Simulation summary

When C20H16Cl6N4O4 [P-1] is calculated with r2SCAN+rVV10 shifted to the HSE06 gap, the computed absorption onset relative to the band gap is 0.01 eV, the direct absorption edge (α = 10 μm⁻¹) is 2.55 eV, the direct absorption coefficient at 589 nm is 0.00 per μm and the ideal solar cell efficiency for a 0.5 μm thick absorber with direct absorption only is 19.9 %. We ran DFT (r2SCAN) on monoclinic IrRhSi<sub>2</sub> [P2<sub>1</sub>/m] (ε<sub>biax</sub> = +1% in the (010) plane, all other strains zero) and found that its strain-induced change in total energy is 4.844 meV atom⁻¹ and its average in-plane stress (tensile positive) is 5.563 GPa. When CuTeSeCl [P21/c] is calculated with r2SCAN+rVV10, the m<sub>h</sub>* (DOS) is 3.8 m0, the effective density of states at the valence band edge at 300 K is 1.9e+20 per cm³ and the energy offset between the first and second valence bands is 0.00 eV. We ran DFT (r2SCAN) on tetragonal potassium silicide (KSi) [I4<sub>1</sub>/acd] and found that its bulk elastic modulus is 19 GPa. When tetragonal LuBi<sub>2</sub>O<sub>4</sub>Br [P4/mmm] is calculated with DFT (r2SCAN), the atomic volume is 17 Å^3/atom. Experimentally, it has a volume of 16.82 Å³/atom (diffraction). When TiRhSi2 [Pnma] is calculated with DFT (r2SCAN), the density of states at the Fermi level is 0.46 per eV per atom. We ran DFT-PBEsol on orthorhombic Sc<sub>3</sub>CoAg<sub>2</sub> (010) [Cmmm] (6.8 Å thick layer) and found that its computed VBM–CBM gap is 0.0 eV. When Bi2IrVTe6 [Pmn21] is calculated with r2SCAN+rVV10, the computed VBM–CBM gap is 0.0 eV. When BaInF5 [Immm] is calculated with r2SCAN shifted to the HSE06 gap, the refractive index extrapolated to infinite wavelength is 1.41, the high-frequency dielectric constant ε<sub>∞</sub> is 2.00, the index of refraction n for 589 nm light is 1.42, the birefringence in the long-wavelength limit is 0.015, the birefringence at a wavelength of 589 nm is 0.016 and the Abbe number is 82. When tetragonal Li<sub>2</sub>EuGeSe<sub>4</sub> [I-42m] is calculated with DFT (r2SCAN), the zz component of the Li electric-field-gradient tensor in its principal axis system is 0.178 ×10²¹ V/m², the asymmetry parameter η of the Li EFG tensor is 0.00, the magnitude of C<sub>Q</sub>(Li) is 0.172 MHz, the highest nuclear quadrupole resonance frequency of lithium is 0.086 MHz, the zz component of the Eu electric-field-gradient tensor in its principal axis system is -1.93 ×10²¹ V/m² and the asymmetry parameter η of the Eu EFG tensor is 0.00. When orthorhombic Mg<sub>2</sub>ZnF<sub>6</sub> [Pnnm] is calculated with DFT (r2SCAN), the conduction-band effective mass is 0.56 m0. We ran DFT (r2SCAN) on orthorhombic Ti<sub>2</sub>NbPt [Ama2] and found that its shear modulus G is 89.3 GPa, its Young's modulus E is 230 GPa, its Poisson ratio (ν) is 0.29, its D<sub>calc</sub> is 9.75 g/cm3 and its incompressibility K is 181 GPa. We ran HSE06 with spin–orbit coupling on negative charge carriers (e⁻) in monoclinic PdGeSeS<sub>2</sub> [C2/m] and found that its maximum PF/τ at 300 K is 9.3 ×10¹⁰ W/(m K² s), its maximum PF/τ at 600 K is 33 ×10¹⁰ W/(m K² s) and its maximum PF/τ at 900 K is 56 ×10¹⁰ W/(m K² s). When TaNiAs [Pnma] is calculated with r2SCAN with spin–orbit coupling (remark: The undoped crystal's own electrons and holes change the coefficient by 10 μV/K or more up to 10²¹ per cm³ at 300 K, up to 10²¹ at 600 K and up to 10²¹ at 900 K, and the second set's often at heavier doping and lower temperature too. Those values hang on the overlap, and on giving electrons and holes the same relaxation time. r2SCAN can close a real gap. HSE06 gives these bands no gap), the undoped Seebeck coefficient α at 300 K (scattering rate ∝ DOS) is -14 μV/K, the undoped Seebeck coefficient α at 600 K (scattering rate ∝ DOS) is -10 μV/K and the undoped Seebeck coefficient α at 900 K (scattering rate ∝ DOS) is -7 μV/K. We ran DFT (r2SCAN) on tetragonal Y<sub>5</sub>NiIr<sub>4</sub> [P4/mmm] and found that its average QTAIM atomic volume of Y is 14.0 Å³, its average QTAIM atomic volume of Ni is 22.1 Å³ and its average QTAIM atomic volume of Ir is 26.4 Å³. We ran DFT (r2SCAN) on CdGa4P4S [R3m] (at 600 K) and found that its median speed of the phonons responsible for heat conduction along the easiest heat-flow direction is 2.1 km/s and its median lifetime of heat-carrying phonons along the direction of highest thermal conductivity is 20 ps. When monoclinic SrCuInSe<sub>3</sub> [P2<sub>1</sub>/m] (at 300 kelvin) is calculated with r2SCAN+rVV10, the median mean free path of heat-carrying phonons is 19 nm, the v<sub>median</sub> of heat-carrying phonons is 1.9 km/s and the median lifetime of the phonons responsible for heat conduction is 9.5 ps. We ran DFT (r2SCAN) on trigonal YbZn<sub>2</sub>P<sub>2</sub> [P-3m1] and found that its average phonon frequency of the Yb atoms is 88 cm^-1, its average phonon frequency of the Zn atoms is 136 cm^-1 and its average phonon frequency of the P atoms is 270 cm^-1. We ran r2SCAN+rVV10 on monoclinic PSe [C2/m] and found that its heat of formation is 0.0 eV/atom. We ran r2SCAN+rVV10 with HSE06 band edges on R-3m Al4C3(0001) on P-3m1 CaI2(0001) and found that its barrier height for holes going from the film to the substrate is 2.05 eV and its barrier height for electrons going from the substrate to the film is -0.0839 eV. We ran DFT (r2SCAN) on orthorhombic magnesium orthosilicate (Mg<sub>2</sub>SiO<sub>4</sub>) [Cmc2<sub>1</sub>] (remark: signs depend on the cell's orientation) and found that its piezoelectric coefficient e15 is 0.57 C/m², its piezoelectric coefficient e24 is 0.52 C/m², its piezoelectric coefficient e31 is 0.61 C/m², its piezoelectric coefficient e32 is 1.78 C/m² and its piezoelectric coefficient e33 is -0.14 C/m². When a-B<sub>3</sub>C<sub>2</sub> (mass density 1.830 g cm⁻³) is calculated with r2SCAN+rVV10 (remark: a learned potential made the glass; this method failed its lab check; its conductivities tend to be low), the thermal conductivity at 100 K from Allen-Feldman theory is 0.382 W/mK, the thermal conductivity at 150 K from Allen-Feldman theory is 0.666 W/mK, the thermal conductivity at 200 K from Allen-Feldman theory is 0.927 W/mK, the thermal conductivity at 250 K from Allen-Feldman theory is 1.14 W/mK, the thermal conductivity at 400 K from Allen-Feldman theory is 1.56 W/mK and the thermal conductivity at 500 K from Allen-Feldman theory is 1.70 W/mK. When a hydrogen interstitial in oldhamite (calcium sulfide) is calculated with hybrid DFT (HSE06), the ε(1+/1-) − E<sub>v</sub> is 2.28 eV and the E<sub>c</sub> − ε(1+/1-) is 1.14 eV. We ran DFT (r2SCAN) on monoclinic Sr<sub>2</sub>YbTaO<sub>6</sub> [P2<sub>1</sub>/c] and found that its m<sub>h</sub>* (⊥ ab plane) is 7.7 m0 and its hole effective mass along b is 25 m0. We ran DFT (r2SCAN) on tetragonal SrRhPdSi<sub>2</sub> [I-4m2] and found that its ε<sub>2</sub>^inter(3 eV) is 8.6 and its ε<sub>2</sub>^inter(5 eV) is 4.6. We ran DFT-PBEsol on orthorhombic V<sub>3</sub>TiC<sub>4</sub> [Cmmm] and found that its electronic density of states near the Fermi level (within about 0.2 eV) is 0.501 states/eV per atom, its G<sub>VRH</sub> is 221.7 GPa, its VRH-averaged elastic modulus E is 538.1 GPa, its polycrystalline Poisson's ratio ν (Hill average) is 0.214, its v<sub>L</sub> (polycrystal) is 10.29 km/s and its polycrystalline transverse sound velocity is 6.211 km/s. When monoclinic SrGa<sub>7</sub> [C2/m] is calculated with DFT (r2SCAN), the Sr 4d PDOS at E<sub>F</sub> (states/eV/Sr atom) is 0.19, the Ga 4s PDOS at E<sub>F</sub> (states/eV/Ga atom) is 0.053 and the Ga 4p PDOS at E<sub>F</sub> (states/eV/Ga atom) is 0.16. We ran DFT (r2SCAN) on orthorhombic CuAsTe (010) [Pnma] and found that its work function Φ is 5.0 eV. We ran DFT (r2SCAN) on trigonal CaMgCu<sub>2</sub>Ge<sub>2</sub> [P-3m1] (remark: metallic, and in good metals electrons carry most of the heat) and found that its Pugh ratio (K/G) is 1.56, its longitudinal elastic wave velocity (v<sub>l</sub>) is 5.14 km/s, its transverse wave speed c<sub>T</sub> is 3.02 km/s, its mean sound speed is 3.35 km/s, its θ<sub>Debye</sub> is 382 K and its theoretical minimum κ<sub>L</sub> is 0.92 W/mK. When monoclinic Rb<sub>2</sub>TeS<sub>4</sub> [C2/m] is calculated with r2SCANh, the atomic volume is 30 Å^3/atom. When SmSF [P4/nmm] is calculated with r2SCAN with spin–orbit coupling, the intrinsic σ/τ along the a axis at 900 K is 0.00049 ×10¹⁸ per Ω m s and the undoped electrical conductivity over relaxation time along the c axis at 900 K is 0.00014 ×10¹⁸ per Ω m s. When holes in BaP3 [P21/c] is calculated with HSE06 with spin–orbit coupling, the S (300 K, doping 1e+18 cm⁻³) is 629 μV/K, the S (300 K, doping 1e+19 cm⁻³) is 432 μV/K, the S (300 K, doping 1e+20 cm⁻³) is 249 μV/K and the S (300 K, doping 1e+21 cm⁻³) is 94 μV/K.